* monoclinic Lu₂GeO₅ [C2/c]: r2SCAN electric field gradient V_zz at Ge 4.17 ×10²¹ V/m², EFG asymmetry (Ge) 0.61, magnitude of e²qQ/h at the Ge site 19.8 MHz, highest ν_NQR(Ge) 3.19 MHz
* trigonal HfTi₂C₃ [P3̄m1]: r2SCAN Hf 5d projected DOS at the Fermi level (states/eV per Hf atom) 0.079, Ti 3d projected DOS at the Fermi level (states/eV per Ti atom) 0.13, C 2p projected DOS at the Fermi level (states/eV per C atom) 0.14
* LaPdSbO6 [P312], Fe on Sb's site: r²SCAN with HSE06 band edges ε(+1/0) − E_v 0.92 eV, donor ionization energy (+1/0) 2.63 eV, acceptor ionization energy (0/-1) 2.33 eV, E_c − ε(0/-1) 1.22 eV, ε(-1/-2) − E_v 2.61 eV
* tetragonal UNI [P4/nmm]: rev-vdW-DF2 average volume per atom 23.4 A^3/atom; vs observed: volume = 24.43 Å³/atom (diffraction)